When rhombohedral ordered Mg₀.₂Cd₀.₈Se₀.₆Te₀.₄ (space group R3m, no. 160) is calculated with DFT (PBEsol), the volume is 30 Å³ per atom.

We ran r2SCAN meta-GGA on cubic AlBe₄Fe (space group F4̄3m, no. 216) and found that its computed band gap is 0.0 eV.

We ran r2SCAN+rVV10 on monoclinic Nb₆C₅ (021) deposited on orthorhombic FeP₂ (010) (remark: this method failed a lab check: work of separation) and found that its work of separation is 2.32 J/m².

When tetragonal P₃Pd₄Sr₂ (space group I4̄m2, no. 119) is calculated with linear response in r2SCAN, the electron-phonon coupling λ is 0.38.

When monoclinic ordered GaSbSe₀.₅S₀.₅Te₂ (space group P2/m, no. 10) is calculated with r2SCAN+D4 (remark: doubtful), the density of states within about 0.2 eV of the Fermi level is 0.388 states/eV per atom.

When a (001) slab of tetragonal KNaNbNdO₅ (space group P4/nmm, no. 129) (top layer a half layer of K, then O, from the bulk band edges) is calculated with r2SCAN meta-GGA (remark: 4f levels left out), the surface electron affinity is 0.5 eV.

We ran r2SCAN meta-GGA on YNi2Al3 (space group P6/mmm) and found that its lowest optical phonon at the zone centre (negative if imaginary) is 139.0 cm⁻¹.

We ran r2SCAN meta-GGA on Ti7GaN2 (space group Fm-3m) and found that its plasma frequency is 2.69 eV, its rms Fermi velocity is 2.33 ×10⁵ m/s, its resistivity times mean free path is 17.1 ×10⁻¹⁶ Ω m² and its spin polarisation of current is -25 %.

When VCr2Pd9 (space group P4/mmm) is calculated with r2SCAN meta-GGA, the electrons per atom (filled shells, V 3d) is 3.7, the band centre from the Fermi level (filled shells, V 3d) is -1.95 eV, the electrons per atom (filled shells, Cr 3d) is 4.8, the band centre from the Fermi level (filled shells, Cr 3d) is -1.80 eV, the electrons per atom (filled shells, Pd 4d) is 9.3 and the band centre from the Fermi level (filled shells, Pd 4d) is -2.92 eV.

When P63/mmc PdTe(10-10) on P-4m2 AlGaAs2(100) [zincblende (110)], fit 3 is calculated with r2SCAN+rVV10 (remark: this method failed a lab check: work of separation), the work of separation is 0.652 J/m².

When rhombohedral Cl₆Na₂Te (space group R3̄, no. 148) is calculated with r2SCAN+rVV10 shifted to the HSE06 gap, the onset of direct absorption at 1 per μm is 3.86 eV, the computed onset above band gap is 0.01 eV, the onset of direct absorption at 10 per μm is 3.93 eV, the direct absorption at 589 nm is 0.00 per μm and the efficiency of an ideal solar cell 0.5 μm thick by direct absorption is 0.1 %.

When orthorhombic Al₆Cu₅Ni (space group Cmmm, no. 65) is calculated with r2SCAN meta-GGA, the resistivity times mean free path along worst axis is 15.0 ×10⁻¹⁶ Ω m².

When L12 HfPt3 (space group Pm-3m) is calculated with r2SCAN meta-GGA, the lowest optical phonon at the zone centre (negative if imaginary) is 113.0 cm⁻¹.

When rhombohedral SrHfO₃ (strontium hafnate) (space group R3̄, no. 148) is calculated with r2SCAN meta-GGA, the static dielectric constant is 12. In the lab, SrHfO3 (orthorhombic perovskite, Pnma) shows a static permittivity of 26.2 (300 K, parallel-plate capacitance).

We ran r2SCAN+rVV10 on orthorhombic BiSb₂Sc₃ (space group Immm, no. 71) and found that its mean Bader charge (Sc) is 1.57 e, its mean Bader charge (Bi) is -1.49 e and its mean Bader charge (Sb) is -1.61 e.

We ran HSE06 hybrid DFT on HfSn5N8 (space group R-3m) and found that its computed band gap is 1.8 eV.